crystal  space group  case  expt.  functional  volume [Å³/atom]
Nb8Ti  I4/mmm  -3.6% biaxial strain in the (100) plane  -  GFN1-xTB (tight binding)  18.0
ZnAl2SiAs4  I-42m  -  -  HSE06 hybrid DFT  22.3
triclinic RbAg2VBr6  P1  -  -  r²SCAN+U+rVV10  28.9
orthorhombic YPaIr  Pnma  -  -  r2SCAN meta-GGA  23.9
Mn9Rh9C2  P42/m  -  -  r2SCAN meta-GGA  13.4
α-aluminium oxide  R-3c  -  volume = 8.50 Å³/atom (diffraction)  r²SCAN+U  8.5
monoclinic Ga5As5H5IBr4  Cm  -  -  r²SCAN+rVV10  22.9
cubic Mn2Sb (dimanganese antimonide)  F-43m  -  Mn2Sb (P4/nmm): volume = 18.17 Å³/atom (diffraction)  r2SCAN meta-GGA  19.5
tetragonal Na6RaO4  P4_2/nmc  -  -  r2SCAN meta-GGA  16.9
hexagonal SrZn2  P6/mmm  -  SrZn2 (Imma): volume = 24.28 Å³/atom (diffraction)  r2SCAN meta-GGA  25.0
LaIrSi  P4/nmm  -  LaIrSi (P213): volume = 21.47 Å³/atom (diffraction)  r2SCAN meta-GGA  22.1
orthorhombic BaSrAgInP2H2  Pmna  -  -  r2SCAN meta-GGA  20.9
orthorhombic Sc(SeH)Se  Pmn2_1  -  -  r²SCAN+rVV10  21.1
post-perovskite magnesium metagermanate  Cmcm  uniaxial [010] strain of +2.25%  unstrained MgGeO3 (C2/c): volume = 10.88 Å³/atom (293 K, diffraction)  DFT (PBEsol)  9.3
cubic VIn4  Im-3m  -  -  mBEEF  25.2
rhombohedral Rb2KGa3F12  R-3m  -  -  r2SCAN meta-GGA  15.3
Ti2NbN3  Immm  -1% biaxial strain in the (010) plane  -  DFT (PBEsol)  9.6
triclinic Pb4H6Cl10Si4  P-1  pressurized to 4.5 GPa  -  DFT-LDA  18.3
tetragonal ScPdCuGe2  I-4m2  -3.6% (001) biaxial strain  -  HSE06 hybrid DFT  15.9
hexagonal Co3Ni  P6_3/mmc  -  -  r2SCAN meta-GGA  10.6
trigonal Mo2Ru3  P3m1  uniaxial [0001] strain of +1.5%  -  r2SCAN meta-GGA  14.5
GaN0.964As0.036  P6_3mc  statistically disordered mixed crystal  -  r2SCAN meta-GGA  11.7
hexagonal LaSiGe  P6/mmm  -  -  MS2  22.3
orthorhombic YSF (yttrium sulfide fluoride)  Pnma  -  YSF (P63/mmc): volume = 19.75 Å³/atom (diffraction)  HSE06 hybrid DFT  20.6